tetragonal TlInTe2 (space group #140); r²SCAN+rVV10; κph,a (300 K, r2SCAN BTE) 0.31 W/m·K; κL along b at room temperature (r2SCAN, phonon BTE) 0.31 W/m·K; lattice thermal conductivity κL in the c direction at room temperature from the phonon BTE with the r2SCAN functional 1.00 W/m·K; phonon mean free path at 50% cumulative lattice thermal conductivity at room temperature (BTE, r2SCAN) 3.8 nm; isotopically pure average lattice thermal conductivity at room temperature (r2SCAN, BTE) 0.54 W/m·K; 4-phonon to total scattering rate ratio for heat-carrying modes (phonon BTE, r2SCAN, 300 K) 29.0 %; vs measured: thermal conductivity = 0.5 W/(m K) (TlSe type), thermal conductivity = 0.5 W/(m K) (295 K)
dolomite-type BaTi(BO3)2 (space group #148); r²SCAN; κph,a (300 K, r2SCAN BTE) 3.62 W/m·K; κL along b at room temperature (r2SCAN, phonon BTE) 3.62 W/m·K; lattice thermal conductivity κL in the c direction at room temperature from the phonon BTE with the r2SCAN functional 0.97 W/m·K; phonon mean free path at 50% cumulative lattice thermal conductivity at room temperature (BTE, r2SCAN) 2.2 nm; isotopically pure average lattice thermal conductivity at room temperature (r2SCAN, BTE) 2.77 W/m·K; 4-phonon to total scattering rate ratio for heat-carrying modes (phonon BTE, r2SCAN, 300 K) 21.7 %